DFT results

trigonal Al2Mg2S3Te2 [P-3m1, No. 164]
functional: r2SCAN+rVV10 and r2SCAN
strongest infrared line: 279 cm-1
strongest infrared line's intensity: 1210 km/mol
total infrared intensity: 3896 km/mol
highest polar longitudinal frequency: 570 cm-1

monoclinic Al4F3HO9Si2 [Pc, No. 7]
functional: HSE06
theoretical least direct gap: 7.86 eV
theoretical band gap with spin-orbit coupling: 7.86 eV

Zn0.55Al0.26In0.13Si0.06O1.26 glass
functional: r2SCAN+rVV10
remark: a learned potential made the glass
harmonic heat capacity (100 K): 0.226 J/(g K)
harmonic heat capacity (150 K): 0.330 J/(g K)
harmonic heat capacity (200 K): 0.413 J/(g K)
harmonic heat capacity (250 K): 0.476 J/(g K)
harmonic heat capacity (300 K): 0.523 J/(g K)
harmonic heat capacity (400 K): 0.586 J/(g K)

monoclinic Ag3Al2Ga3 [C2/m, No. 12]
functional: r²SCAN
width of hyperbolic range: 0.00 eV
mean interband ε2 from 800 to 2500 nm: 48

tetragonal Ag3CuS4Tl4 [I-42m, No. 121]
functional: rVV10
remark: doubtful: the cell and its end members may not have kept one structure
energy of mixing from TlCuS and TlAgS in the P4/nmm structure: 14.78 meV/atom

hexagonal Ga3Ge2IrMg3 [P-62m, No. 189]
functional: MACE-MPA-0 (machine-learned potential)
shear modulus (Hill average): 23.03 GPa
Young's modulus (Hill average): 62.17 GPa
elastic constant C11: 91.92 GPa
elastic constant C12: 52.58 GPa
elastic constant C13: 59.36 GPa
elastic constant C33: 95.00 GPa

orthorhombic magnesium metagermanate [Pbca, No. 61]
functional: HSE06
volume: 11.3 Å³ per atom
experiment: MgGeO3 (C2/c): volume = 10.88 Å³/atom (293 K, diffraction)

tetragonal Co4Ti5Zn [P4/mmm, No. 123]
functional: r²SCAN
elastic constant (C11): 250 GPa
elastic constant (C12): 99.5 GPa
elastic constant (C13): 113 GPa
elastic constant (C33): 209 GPa
elastic constant (C44): 93.9 GPa
elastic constant (C66): 86.7 GPa

rhombohedral La6MoO12 [R-3, No. 148], Mo self-interstitial
functional: HSE06
transition level above valence band (+3/+2): 2.59 eV
transition level below conduction band (+3/+2): 1.13 eV

triclinic Br6HOsRb [P1, No. 1]
functional: r2SCAN+rVV10
distance to the next valence band of its spin: 0.38 eV

orthorhombic barium zincate [Cmcm, No. 63], +1% biaxial strain parallel to (010)
functional: N12-SX
theoretical band gap: 3.90 eV

cubic cesium strontium chloride
functional: HSE06
theoretical least direct gap: 6.60 eV
theoretical band gap with spin-orbit coupling: 6.39 eV

tetragonal AlBiNi2Ti2 [I-42d, No. 122], vacancy on the Ni sublattice
functional: r2SCAN with HSE06 band edges
emission width at 300 K (electron capture at charge +1): 0.19 eV

cubic CuMg2Ni [Fm-3m, No. 225]
functional: r²SCAN
states at the Fermi level: 0.41 per eV per atom

Zn0.896Mg0.104Se [P6_3mc, No. 186], chemically disordered alloy
functional: r2SCAN+rVV10
mean nearest neighbour distances (Mg–Se): 2.54 Å
mean nearest neighbour distances (Zn–Se): 2.45 Å

AgLa [Pm-3m]
functional: WC
theoretical band gap: 0.00 eV
experiment: band gap = 0 eV (a metal, no gap)

cubic CrMnNb2 [Fm-3m, No. 225]
functional: HISS
remark: without LO-TO splitting
top optical phonon: 293 cm⁻¹

CaCu4Zn2 [I4/mmm], on the lattice of CaAg4Zn2
functional: r²SCAN
density of states within about 0.2 eV of the Fermi level: 0.330 states/eV per atom

monoclinic Br5CaCoRb [C2/c, No. 15]
functional: r2SCAN+U+rVV10
volume: 33.9 Å³ per atom

ScZr2Cu [Immm]
functional: r²SCAN
reflectance (450 nm): 55 %
reflectance (550 nm): 55 %
reflectance (633 nm): 58 %
reflectance (650 nm): 59 %

tetragonal NiPt5Si2Sn [I-4m2, No. 119]
functional: r²SCAN
density of states within about 0.2 eV of the Fermi level: 0.299 states/eV per atom

AsOF [Cc]
functional: r2SCAN+rVV10
non-polar reference's energy above the crystal: 170 meV/atom

HfNi2Si2 on β-Ga2O3(-201)
functional: r²SCAN
interface energy: -1.16 J/m²

tetragonal Gd3HfKMgO8 [P-42_1m, No. 113]
functional: r²SCAN
remark: the magnetic order is undecided
net moment: 0.00 μB per atom

trigonal CsO8P2Sb [P-3, No. 147], Cl on the O site, 2d (1/3, 2/3, z) with z = 0.15
functional: HSE06
transition level above valence band (+1/-1): 3.38 eV
transition level below conduction band (+1/-1): 1.86 eV

Rh2O3(II)-type indium oxide(010), d_slab = 8.3 Å
functional: r²SCAN
surface ionization energy: 6.52 eV
experiment: In2O3 (Ia-3): surface ionisation energy = 8.15 eV

Zr6ZnIn5 [Cmmm], pair: In Zn
functional: a learned potential
cost of the cheapest exchange of two atoms by a learned potential, in cells that it relaxed and DFT didn't: 0.04 eV
height of the lowest other order in the smallest cells, or in any if it lies clearly below the crystal, by a learned potential, in cells that it relaxed and DFT didn't: -2 meV per atom

orthorhombic Hg4SSe2Te [Cmmm, No. 65]
functional: SevenNet-l3i5 (machine-learned potential)
shear modulus (Hill average): 14.09 GPa
Young's modulus (Hill average): 39.08 GPa
Poisson's ratio (Hill average): 0.387
longitudinal speed of sound in a polycrystal: 2.855 km/s
transverse speed of sound in a polycrystal: 1.228 km/s
elastic Debye temperature: 141.5 K

B1 HoN(100)/kesterite-type Cu2ZnSnS4(001)
functional: r2SCAN+rVV10 with HSE06 band edges
remark: 4f levels left out
valence offset (film less substrate): 0.294 eV
conduction offset (film less substrate): -0.206 eV

tetragonal As2BaCuZn [I-4m2, No. 119]
functional: PBEsol
energy of formation: -0.58 eV per atom

hexagonal GeTi2 [P-62m, No. 189]
functional: r2SCAN+rVV10
mean linear thermal expansion at 300 K in the full quasi-harmonic approximation by r2SCAN: 8.4 10⁻⁶/K
share of the positive part of the expansion at 300 K that modes with a negative Grüneisen parameter cancel, by r2SCAN: 0.00 %
product of Young's modulus and the square of r2SCAN's mean linear expansion at 300 K with dispersion forces: 13.8 J/(m³ K²)

α-quartz silica, C on the O site neighboring As on the Si site
functional: r²SCAN
remark: As_Si–C_O(+1) can rearrange into a lower defect; As_Si–C_O can rearrange into a lower defect; the host may rearrange around As_Si–C_O(+2)
transition level above valence band (+2/+1): 0.28 eV